DFT results

Q: What does r²SCAN+rVV10 give for full-Heusler Ba2AuSb?
A: The shear elastic modulus is 19 GPa and the Young's modulus E is 50 GPa.

Q: What does r2SCAN give for V2MnGa (Immm, no. 71)?
A: The shear elastic modulus is 68.8 GPa, the Young's modulus E is 169 GPa, the Poisson's ratio ν is 0.22, the mass per unit volume is 6.84 g/cm^3, the B is 101 GPa and the Ranganathan–Ostoja-Starzewski anisotropy index is 0.95.

Q: What does r2SCAN give for ScCoAl5 (P4/mmm, no. 123)?
A: The shear elastic modulus is 81 GPa and the Young's modulus E is 196 GPa.

Q: What does r²SCAN+rVV10 give for MgTeO4 (P2/c, no. 13)?
A: The shear elastic modulus is 88 GPa and the Young's modulus E is 219 GPa.

Q: What does r2SCAN give for MgRhAl4 (Pmma, no. 51)?
A: The shear elastic modulus is 52.8 GPa, the Young's modulus E is 133 GPa, the Poisson's ratio ν is 0.26, the mass per unit volume is 3.80 g/cm^3, the B is 94.0 GPa and the Ranganathan–Ostoja-Starzewski anisotropy index is 0.30.

Q: What does r²SCAN+rVV10 give for ordered Ba0.75Sr0.25S (P4/mmm, no. 123)?
A: The shear elastic modulus is 28.1 GPa, the Young's modulus E is 70.5 GPa, the Poisson's ratio ν is 0.26, the mass per unit volume is 4.15 g/cm^3, the B is 48.0 GPa and the Ranganathan–Ostoja-Starzewski anisotropy index is 0.89.

Task: estimate the r2SCAN result for SrIrSi (P2_13, no. 198).
Answer: shear elastic modulus 18.1 GPa, Young's modulus E 51.1 GPa, Poisson's ratio ν 0.41, mass per unit volume 7.52 g/cm^3, B 91.8 GPa and Ranganathan–Ostoja-Starzewski anisotropy index 0.51

Q: What does r2SCAN give for SrNiSi2 (R-3m, no. 166)?
A: The shear elastic modulus is 52.9 GPa, the Young's modulus E is 132 GPa, the Poisson's ratio ν is 0.25, the mass per unit volume is 4.44 g/cm^3, the B is 84.6 GPa and the Ranganathan–Ostoja-Starzewski anisotropy index is 1.3.

Task: estimate the r2SCAN result for CaLaMg2Ge2 (P-3m1, no. 164).
Answer: shear elastic modulus 39.2 GPa, Young's modulus E 94.3 GPa, Poisson's ratio ν 0.20, mass per unit volume 4.34 g/cm^3, B 49.0 GPa and Ranganathan–Ostoja-Starzewski anisotropy index 1.3

Task: estimate the r2SCAN result for Hf2ZrN4 (Cmcm, no. 63).
Answer: shear elastic modulus 139 GPa, Young's modulus E 351 GPa, Poisson's ratio ν 0.26, mass per unit volume 9.99 g/cm^3, B 243 GPa and Ranganathan–Ostoja-Starzewski anisotropy index 0.81

Task: estimate the r2SCAN result for Sr3Y2Ge3O12 (Ia-3d).
Answer: shear elastic modulus 56.4 GPa, Young's modulus E 145 GPa, Poisson's ratio ν 0.29, mass per unit volume 5.01 g/cm^3, B 113 GPa and Ranganathan–Ostoja-Starzewski anisotropy index 0.26

Task: estimate the r2SCAN result for LaPdAl (P-62m, no. 189).
Answer: shear elastic modulus 32.8 GPa, Young's modulus E 86.8 GPa, Poisson's ratio ν 0.32, mass per unit volume 6.84 g/cm^3, B 79.3 GPa and Ranganathan–Ostoja-Starzewski anisotropy index 0.39

Q: What does r2SCAN give for Na3Ga(PO4)2 (P-1, no. 2)?
A: The shear elastic modulus is 29.1 GPa, the Young's modulus E is 73.8 GPa, the Poisson's ratio ν is 0.27, the mass per unit volume is 3.22 g/cm^3, the B is 52.0 GPa and the Ranganathan–Ostoja-Starzewski anisotropy index is 0.43.

As measured, Th3Al2 (P4/mbm) has a density of 8.945 g/cm³ (X-ray density).
Q: What does r2SCAN give for Th3Al2 (P4/mbm)?
A: The shear elastic modulus is 35.8 GPa, the Young's modulus E is 91.1 GPa, the Poisson's ratio ν is 0.27, the mass per unit volume is 9.05 g/cm^3, the B is 64.0 GPa and the Ranganathan–Ostoja-Starzewski anisotropy index is 0.84.

When Zn2SiO4 (willemite, R-3) is measured, the density is 4 g/cm³ (specific gravity).
Task: estimate the r2SCAN result for Zn2SiO4 phase II.
Answer: shear elastic modulus 46.7 GPa, Young's modulus E 127 GPa, Poisson's ratio ν 0.36, mass per unit volume 4.67 g/cm^3, B 149 GPa and Ranganathan–Ostoja-Starzewski anisotropy index 0.90

Task: estimate the r2SCAN result for Mg2Pt4Si (P4/mmm, no. 123).
Answer: shear elastic modulus 70 GPa and Young's modulus E 186 GPa

Task: estimate the r2SCAN result for NdCuSe2 (P2_1/c, no. 14).
Answer: shear elastic modulus 34.5 GPa, Young's modulus E 88.6 GPa, Poisson's ratio ν 0.28, mass per unit volume 6.75 g/cm^3, B 66.8 GPa and Ranganathan–Ostoja-Starzewski anisotropy index 0.34

In experiments on YB2C2 (P4/mbm), the shear modulus is 87 GPa (polycrystal) and the Young's modulus is 207 GPa (polycrystal).
Q: What does r2SCAN give for YB2C2 (Pbam, no. 55)?
A: The shear elastic modulus is 148 GPa and the Young's modulus E is 351 GPa.

Q: What does r2SCAN give for Ni3Sn2Se2 (R-3m, no. 166)?
A: The shear elastic modulus is 34.9 GPa, the Young's modulus E is 90.8 GPa, the Poisson's ratio ν is 0.30, the mass per unit volume is 7.80 g/cm^3, the B is 75.2 GPa and the Ranganathan–Ostoja-Starzewski anisotropy index is 0.55.

Q: What does r²SCAN+U give for La2NiSnO6 (P21/c)?
A: The shear elastic modulus is 69.1 GPa, the Young's modulus E is 181 GPa, the Poisson's ratio ν is 0.31, the mass per unit volume is 7.07 g/cm^3, the B is 158 GPa and the Ranganathan–Ostoja-Starzewski anisotropy index is 0.11.

Task: estimate the r2SCAN result for LiSiB (P6_3mc, no. 186).
Answer: shear elastic modulus 132 GPa and Young's modulus E 290 GPa

When BiRhS (P213) is measured, the density is 9.88 g/cm³ (pyrite-type derivative, 298 K, X-ray density).
Task: estimate the r2SCAN result for BiRhS (P213).
Answer: shear elastic modulus 67.4 GPa, Young's modulus E 170 GPa, Poisson's ratio ν 0.26, mass per unit volume 9.67 g/cm^3, B 119 GPa and Ranganathan–Ostoja-Starzewski anisotropy index 0.17

Task: estimate the r²SCAN+rVV10 result for La2GeS (I4_1/amd, no. 141).
Answer: shear elastic modulus 41.4 GPa, Young's modulus E 103 GPa, Poisson's ratio ν 0.25, mass per unit volume 5.67 g/cm^3, B 69.0 GPa and Ranganathan–Ostoja-Starzewski anisotropy index 0.94

Task: estimate the r2SCAN result for K4CdAsP (R3m, no. 160).
Answer: shear elastic modulus 8 GPa and Young's modulus E 21 GPa

Q: What does r²SCAN+U+rVV10 give for TiSe2O5 (C2/c)?
A: The shear elastic modulus is 29.2 GPa, the Young's modulus E is 72.1 GPa, the Poisson's ratio ν is 0.23, the mass per unit volume is 4.28 g/cm^3, the B is 34.1 GPa and the Ranganathan–Ostoja-Starzewski anisotropy index is 7.8.

Task: estimate the r2SCAN result for Cd3SiO5 (P4/nmm, no. 129).
Answer: shear elastic modulus 44.7 GPa, Young's modulus E 121 GPa, Poisson's ratio ν 0.36, mass per unit volume 6.35 g/cm^3, B 139 GPa and Ranganathan–Ostoja-Starzewski anisotropy index 0.52

Task: estimate the r2SCAN result for Ba4Ag3In (Pmm2, no. 25).
Answer: shear elastic modulus 9.7 GPa, Young's modulus E 25.5 GPa, Poisson's ratio ν 0.31, mass per unit volume 5.45 g/cm^3, B 22.3 GPa and Ranganathan–Ostoja-Starzewski anisotropy index 0.38

Q: What does r2SCAN give for ThRuH6 (R-3m, no. 166)?
A: The shear elastic modulus is 60.3 GPa, the Young's modulus E is 152 GPa, the Poisson's ratio ν is 0.26, the mass per unit volume is 8.25 g/cm^3, the B is 103 GPa and the Ranganathan–Ostoja-Starzewski anisotropy index is 0.42.

Q: What does r²SCAN+rVV10 give for C4H7O2N (P21)?
A: The shear elastic modulus is 5.0 GPa, the Young's modulus E is 13.4 GPa, the Poisson's ratio ν is 0.35, the mass per unit volume is 1.47 g/cm^3, the B is 9.9 GPa and the Ranganathan–Ostoja-Starzewski anisotropy index is 8.0.

Task: estimate the r2SCAN result for CsRbSn2P2 (P3m1, no. 156).
Answer: shear elastic modulus 19 GPa and Young's modulus E 47 GPa

Task: estimate the r²SCAN+rVV10 result for Ca4Bi2Te (I-42d).
Answer: shear elastic modulus 24.3 GPa, Young's modulus E 60.5 GPa, Poisson's ratio ν 0.24, mass per unit volume 5.38 g/cm^3, B 39.4 GPa and Ranganathan–Ostoja-Starzewski anisotropy index 0.19

Q: What does r²SCAN+U give for ZnV3O7 (P-1, no. 2)?
A: The shear elastic modulus is 37.2 GPa, the Young's modulus E is 97.8 GPa, the Poisson's ratio ν is 0.31, the mass per unit volume is 4.41 g/cm^3, the B is 73.8 GPa and the Ranganathan–Ostoja-Starzewski anisotropy index is 4.8.